With r²SCAN, we obtain for CuCaAs in P63/mmc an electronic permittivity of 12.6, an ionic permittivity of 8.13, a refractive index of 3.55, a birefringence of 0.492, a reflectance below the gap of 0.315 and an electronic polarisability of 11.3 Å³ per formula unit.
With HSE06 (on a learned potential's structures, which DFT didn't relax again where its forces were small, with any size correction from that potential's own relaxations, and in HSE06's lattice), we obtain for WAlO4 in C2/m (ion: O, by: vacancy, directions: 1) (remark: here with no correction for the supercell's size) a migration barrier for O by vacancies along the easiest path, by HSE06 of 1.29 eV.
With r²SCAN, we obtain for Au4Pd3Hf2 in C2/m a lattice constant a of 9.340 Å, a lattice constant b of 3.997 Å, a lattice constant c of 8.734 Å, a density of 15.97 g/cm³, a mean distance to the nearest neighbour of 2.801 Å and a β of the conventional cell of 110.9 °.
With rVV10, we obtain for Br in Cmce a volume of 30.8 Å³ per atom. In the lab, it shows a volume of 32.25 Å³/atom (80 K, diffraction).
With r2SCAN with HSE06's shift, we obtain for GeAsSe glass (atomic ratio Ge:As:Se = 25:28:47) (remark: a learned potential made the glass) a refractive index at 1550 nm of 3.018.
With HSE06, we obtain for the (010) surface of InAl3As3Sb in Cm (4.2 Å film) a surface electron affinity of 3.48 eV.
Calculations on NbCsO3 in P21/c with r²SCAN yield a gap slope with pressure of 36.7 meV/GPa, a calculated gap slope with log volume of -1.51 eV, a calculated least direct gap slope with log volume of -1.69 eV and a hydrostatic bulk modulus of 41.3 GPa.
Calculations on AuRuY2 in P4/mmm with r²SCAN yield a mean Bader basin volume (Y) of 14.9 Å³, a mean Bader basin volume (Ru) of 27.2 Å³ and a mean Bader basin volume (Au) of 27.8 Å³.
Calculations on MoLaO4 in C2/c with r2SCAN+U yield a bulk over shear modulus of 2.40, a longitudinal sound speed of 5.83 km/s, a transverse sound speed of 3.02 km/s, a mean sound speed of 3.38 km/s, a Debye temperature of 420 K and a minimum lattice thermal conductivity of 1.2 W/(m K).
With r²SCAN, we obtain for beta-MoO3 a mean on site force constant (Mo) of 744 N/m and a mean on site force constant (O) of 266 N/m.
Calculations on a carbon interstitial paired with a substitutional germanium impurity at the silicon site in 4H-SiC with HSE06 yield a binding energy (positive if they attract) (Ge_Si(0) + C_i(+2) → Ge_Si–C_i(+2)) of -0.10 eV, a binding energy (positive if they attract) (Ge_Si(0) + C_i(+1) → Ge_Si–C_i(+1)) of -0.18 eV, a binding energy (positive if they attract) (Ge_Si(0) + C_i(0) → Ge_Si–C_i(0)) of -0.28 eV, a binding energy (positive if they attract) (Ge_Si(0) + C_i(-1) → Ge_Si–C_i(-1)) of -0.13 eV and a binding energy (positive if they attract) (Ge_Si(0) + C_i(-2) → Ge_Si–C_i(-2)) of -0.20 eV.
Calculations on Zr2Al in Cmcm with r²SCAN yield a permittivity at 633 nm (ε1) of -1.2 and a permittivity at 633 nm (ε2) of 24.
Calculations on Fe3Si2 in R-3m with r²SCAN (remark: doubtful) yield a volume of 12.8 Å³ per atom.
With r²SCAN, we obtain for AuPtRhSc in Pmmm a states at the Fermi level per eV per atom of its element (Sc 3d) of 0.35, a states at the Fermi level per eV per atom of its element (Rh 4d) of 1.32, a states at the Fermi level per eV per atom of its element (Pt 5d) of 0.55 and a states at the Fermi level per eV per atom of its element (Au 5d) of 0.29.
Calculations on MoNaN2 in Pbca with r²SCAN yield an energy of formation of -0.47 eV per atom.
With Stillinger-Weber (force field), we obtain for ZnCd3S3Te in Pm ((010) biaxial strain, ε = -1%) a lowest optical phonon at the zone centre (negative if imaginary) of 80.06 cm⁻¹.
Calculations on Ge on Li's site in Li4GeO4 in Cmcm (site 8e at 0.16 0 0) with r2SCAN with HSE06 band edges (remark: further charges may be stable) yield an emission width at 300 K (electron capture at charge +3) of 0.72 eV.
Calculations on TaCr3Na3S8 in C2/m with HSE06 yield a calculated band gap of 0.21 eV.
With r²SCAN, we obtain for Pu(SeO3)2 in P21/c a mean phonon frequency (Pu) of 118 cm-1, a mean phonon frequency (Se) of 258 cm-1 and a mean phonon frequency (O) of 413 cm-1.
Calculations on IrCs3F6 in C2/m with r²SCAN yield a mean electron mass of 3.20 electron masses.
Calculations on a substitutional antimony impurity at the germanium site in Au3LaGe in P1 (1-in-7 replacement) with BLYP yield a density of states within about 0.4 eV of the Fermi level of 0.451 states/eV per atom.
Calculations on Bi2CoY6 in Imm2 with r2SCAN+rVV10 yield an energy of formation of -0.56 eV per atom.
Calculations on the (130) YLa2O3 surface in C2/m with r2SCAN+rVV10 yield a surface energy of 1.32 J/m².
With r²SCAN, we obtain for InTi2B2 in Cmmm a mean Bader charge (Ti) of 1.35 e, a mean Bader charge (In) of -0.55 e and a mean Bader charge (B) of -1.08 e.